First-principles data

* hexagonal Ti$_{3}$Al (0001)/cubic Li$_{2}$O (111) stack: r2SCAN+rVV10 with HSE06 band edges (remark: this method failed a lab check: a barrier's change between two metals on one substrate) p-type barrier height 4.39 eV
* ZrTiN (space group C2/m): DFT-r2SCAN ε″ (interband, 0.5 eV) 42, ε″ (interband, 0.75 eV) 31, ε″ (interband, 1 eV) 27, ε″ (interband, 1.25 eV) 22, ε″ (interband, 1.5 eV) 20, ε″ (interband, 2 eV) 17
* WSeS (space group P-6m2, #187): r2SCAN+rVV10 computed minimum vertical gap between the valence and conduction bands 0.98 eV, computed electronic band gap E$_{g}$ with SOC included 0.73 eV [experiment: WSeS (P3m1): optical gap 1.9 eV (film, 1 layer, 0 K, photoluminescence); WSeS (alloy, P63/mmc): optical gap 1.77 eV (1 layer, micro-photoluminescence peak)]
* Mn$_{13}$Al$_{4}$Sb$_{2}$Si$_{2}$O$_{28}$ (space group C2/m, #12): r2SCAN+U and HSE06 static k value 10